According to r²SCAN+rVV10, Zr$_{3}$PoCl$_{7}$ (space group P1, triclinic) has a calculated smallest direct band-gap energy E$_{g}$,dir of 0.69 eV and a calculated E$_{g}$ (with SOC) of 0.60 eV. At the vdW-DF3-opt2 level, YLF (YLiF$_{4}$) shows a C$_{33}$ of 164 GPa, a C$_{44}$ of 38.3 GPa and a C$_{66}$ of 22.8 GPa. When it is measured, the C33 is 156 GPa (ultrasonic), the C44 is 40.6 GPa (ultrasonic) and the C66 is 17.7 GPa (tetragonal, single crystal, 298 K). At the r2SCAN level, Fe$_{4}$P$_{3}$ (space group C2/m, monoclinic) (remark: metallic, and in good metals electrons carry most of the heat) shows a ratio of bulk modulus to shear modulus of 1.69, a longitudinal sound velocity v$_{L}$ of 6.84 km s⁻¹, a shear sound velocity of 3.94 km s⁻¹, a mean acoustic wave velocity of 4.37 km s⁻¹, a θ$_{Debye}$ of 574 K and a minimum lattice contribution to the thermal conductivity of 1.6 W/m-K. According to HSE06 + spin-orbit coupling, free holes in Sc$_{2}$CaO$_{4}$ (space group Fd$\bar{3}$m, cubic) has a 600 K Seebeck coefficient when doped to 1e+18 carriers per cubic centimeter of 823 μV/K, a 600 K Seebeck coefficient when doped to 1e+19 carriers per cubic centimeter of 625 μV/K, a 600 K Seebeck coefficient when doped to 1e+20 carriers per cubic centimeter of 427 μV/K and a 600 K Seebeck coefficient when doped to 1e+21 carriers per cubic centimeter of 230 μV/K.